When monoclinic ScOF (P2_1/c) is calculated with DFT (r2SCAN), the max. phonon frequency is 794 1/cm, the frequency of the highest longitudinal optical (LO) mode at the Γ point is 794 1/cm, the average phonon wavenumber is 335 1/cm, the Debye temperature from the mean lattice vibrational frequency is 643 K, the maximum phonon gap width Δω_max is 0 1/cm and the zero-point vibrational energy is 62.3 meV/atom. We ran HSE06 + SOC on valence-band holes in monoclinic Na2MgSi5O12 (P2/c) (remark: The holes are so heavy that they may hop rather than move in bands, which the calculation assumes) and found that its max. power factor/τ (T = 300 K) is 5.5 ×10¹⁰ W/(m K² s), its max. power factor/τ (T = 600 K) is 7.1 ×10¹⁰ W/(m K² s) and its max. power factor/τ (T = 900 K) is 7.5 ×10¹⁰ W/(m K² s). When monoclinic ScCuSnS3 (P2_1/m) is calculated with DFT-PBEsol, the volume is 18.8 Å3/atom. We ran DFT (r2SCAN) on chalcopyrite ZnSnP2 and found that its volume is 22.6 Å3/atom. When antisite Mg on the Ge sublattice in tetragonal MgGeP2 (I-42d) is calculated with r²SCAN with HSE06 band edges (remark: further charges may be stable), the ε(-/2-) − Ev is 0.73 eV and the Ec − ε(-/2-) is 1.38 eV. We ran LAK on rhombohedral Y6IrO12 (R-3) (+4.5% [0001] uniaxial strain) and found that its total magnetic moment per atom is 0.16 μB/atom. We ran DFT (r2SCAN) on tetragonal CaAg2Zn4 (I4/mmm) and found that its plasma frequency ωp is 5.36 eV, its rms Fermi velocity ⟨v_F²⟩^(1/2) is 8.01 ×10⁵ m/s, its ρ0λ product is 14.5 ×10⁻¹⁶ Ω m², its min. plasma freq. is 5.20 eV, its maximum plasma energy ħω_p is 5.43 eV and its resistivity–mean free path product along the best axis is 14.1 ×10⁻¹⁶ Ω m². We ran DFT (LDA) on InSnSb (P3m1) (-1.5% uniaxial strain along [0001]) and found that its volume is 27.7 Å3/atom. We ran hybrid DFT (HSE06) on Cl on O's site next to Zr on Al's site in α-Al2O3 (R-3c) and found that its binding energy (EF at the VBM, > 0 is attractive) is -0.38 eV, its binding energy (EF at midgap, > 0 is attractive) is -0.38 eV and its binding energy (neutral pair from neutral constituents, > 0 is attractive) is 1.80 eV. We ran DFT (r2SCAN) on Cd2HgZnS4 (R3m) (+2% uniaxial strain along [1-100]) and found that its lowest Γ-point phonon frequency excluding acoustic modes (imaginary reported as negative) is 24.43 1/cm. When Ba2Rh4InSn3 (P-4m2) is calculated with DFT (r2SCAN), the R at λ = 450 nm is 51 %, the R at λ = 550 nm is 59 %, the R at λ = 633 nm is 53 % and the R at λ = 650 nm is 53 %. We ran DFT (r2SCAN) on monoclinic CaNi2In2 (C2/m) and found that its width of the hyperbolic frequency range is 0.00 eV and its average interband contribution to Im(ε) in the 800–2500 nm range is 41. When orthorhombic BiInTe (Pnma) is calculated with HSE06 with spin-orbit coupling, the computed band gap is 0.35 eV. We ran DFT (r2SCAN) on tetragonal SnSbO4 (I4_1md) and found that its plasma frequency ωp is 1.86 eV, its rms Fermi velocity ⟨v_F²⟩^(1/2) is 4.32 ×10⁵ m/s, its ρ0λ product is 67.7 ×10⁻¹⁶ Ω m², its min. plasma freq. is 1.11 eV, its maximum plasma energy ħω_p is 2.14 eV and its resistivity–mean free path product along the best axis is 53.1 ×10⁻¹⁶ Ω m². When Zn3InAlSe6 (R3) is calculated with r²SCAN+rVV10 and r²SCAN, the wavenumber of the most intense Raman band is 133 1/cm, the percent of the area under the Raman spectrum due to the strongest band is 40, the scattering efficiency of the strongest Raman line is 1200 ×10⁻⁹ per cm per sr, the total Raman scattering efficiency is 2900 ×10⁻⁹ per cm per sr and the mean ε∞ is 6.25. When tetragonal MgTi2MnIr2Ga2 (P-4m2) is calculated with DFT (r2SCAN), the d ln M/d ln V is 0.55 and the bulk modulus is 167 GPa. When Ba2IrAu (P21/m) is calculated with DFT (r2SCAN) (remark: metallic, and in good metals electrons carry most of the heat), the Pugh's ratio B/G is 2.40, the longitudinal speed of sound is 2.64 km/s, the transverse speed of sound is 1.37 km/s, the average sound velocity is 1.53 km/s, the Debye temperature is 143 K and the κL,min is 0.29 W/(m·K). We ran DFT (r2SCAN) on the 193Ir Mössbauer spectrum of Ra2ZnIrO6 (Fm-3m) and found that its iridium isomer shift referenced to metallic iridium is 0.52 mm/s. When orthorhombic Zr3PtS (Cmcm) is calculated with DFT (r2SCAN), the Fermi-level density of states g(EF) in the presence of SOC is 0.72 per eV per atom and the E_coh with spin-orbit coupling is 6.21 eV/atom. When a-(In2O3)0.573(ZrO2)0.291(Al2O3)0.137 is calculated with r²SCAN with HSE06's shift (remark: a learned potential made the glass), the computed optical band gap (Tauc) is 2.999 eV and the refractive index at a wavelength of 633 nm is 2.046. We ran DFT (r2SCAN) on the (101) surface of Sr2BeSi2O7 (P-421m) and found that its surface formation energy is 1.06 J m-2. We ran vdW-DF-C09 on CaIrO3-type MgGeO3 and found that its computed widest DOS gap near the Fermi level EF is 2.807 eV and its computed energy separation between the highest filled and lowest empty states is 2.807 eV. Experiment gives MgGeO3 (Pbca) an optical gap of 5.68 eV (polycrystal, 295 K, diffuse reflectance). When NiAs-type TiS is calculated with DFT (r2SCAN), the electrical resistivity at 300 K is 51.0 micro-ohm cm. We ran DFT (r2SCAN) on monoclinic Cu3SiSeS3 (Cm) and found that its EF-referenced center of mass of the occupied S 3p partial DOS is -4.17 eV.